Calculated properties

Formula; Space group; System; Method; Remark; Calculated electronic band gap [eV]; measured
NbCoMo4; Cmm2; +2.4% biaxial strain in the (001) plane; DFT-LDA; -; 0.00; -
ZrSe2IBr; P-1; -; HSE06 hybrid DFT; -; 1.93; -
2H-MoTe2; P63/mmc; -; DSH; -; 1.15; band gap 0.88 eV (2H, 300 K, infrared measurement at ambient conditions)
Ca2Nb2O7; Cmc21; -; BEEF-vdW; -; 3.07; Ca2Nb2O7 (phase not stated): band gap 4.3 eV (powder)
RhIn3; P42/mnm; +0.75% isotropic strain within the (110) plane; r2SCAN meta-GGA; -; 0.00; -
NbW3S4Se4; Imm2; +3% uniaxial strain along [001], other dimensions held; HSEsol; -; 0.00; -
Li8PuS6; R-3; -; HSE06 hybrid DFT; -; 2.12; -
NaCuZrTe3; Pnma; -; HSE06 hybrid DFT; -; 0.52; -
C20H22CuO4; P-1; -; HSE06 hybrid DFT; -; 2.97; -
Sc3GaAl3N7; R3m; -; r2SCAN meta-GGA; -; 1.43; -
NaSn2F5; P42/nbc; -; HSE06 hybrid DFT; -; 4.47; -
MgAl2Si6O16; P1; -; HSE06 hybrid DFT; -; 6.37; -
Tl3Bi2PuS6; C2/m; -; HSE06 hybrid DFT; -; 1.58; -
Cr3N; P6322; -; r²SCAN+rVV10; -; 0.00; -
Bi2Sb2Te7; R-3m; -; r²SCAN+D4; -; 0.00; -
SiC; P3m1; +2.25% shear, axes [11-20] and [0001]; SCAN0; -; 3.47; unstrained SiC (phase not stated): band gap 3.2 eV
Ba4TbSbO8; Cmmm; -; HSE06 hybrid DFT; 4f levels left out; 4.62; -
Cs3UNp2Se6; C2/m; -; HSE06 hybrid DFT; -; 0.98; -
TlBaF5; Pnma; -; HSE06 hybrid DFT; -; 4.63; -
FeSn; P4/mmm; -; r2SCAN meta-GGA; -; 0.00; FeSn (P6/mmm): band gap 0 eV (metallic, no gap)
Sc2HfSi; P-4; -; r2SCAN meta-GGA; -; 0.00; -
P4O6S4; I-4c2; -; HSE06 hybrid DFT; -; 5.19; -
La4AgO7; C2/m; -; HSE06 hybrid DFT; -; 1.42; -
K3ZrSeBrF4; I4mm; -; r2SCAN meta-GGA; -; 4.17; -
LiSr2TeF3; P4/nmm; -; r2SCAN meta-GGA; -; 3.11; -
BaSb2S4; Cc; -; HSE06 hybrid DFT; -; 2.45; -
Sc6AlSn; P4/mmm; +3% shear, axes [001] and [100]; DFT (PBEsol); -; 0.00; -
YFeF6; C2/m; (100) surface, 13.1 Å film; DFT (PBEsol); doubtful: the gap is so narrow that the bands may be crossed or inverted; 0.03; -
Hf4SnC3; P63/mmc; -; r2SCAN meta-GGA; -; 0.00; -
WNb3S7Te; Pm; under biaxial strain of +2.4% in the (001) plane, other dimensions fixed; vdW-DF-C09; -; 0.00; -
AgCN; R3m; under biaxial strain of +1% in the (11-20) plane, other dimensions fixed; mTASK; -; 4.85; -
C3H9ClSi; P21/m; at p = 1.5 GPa; HSE06+D3; -; 7.59; -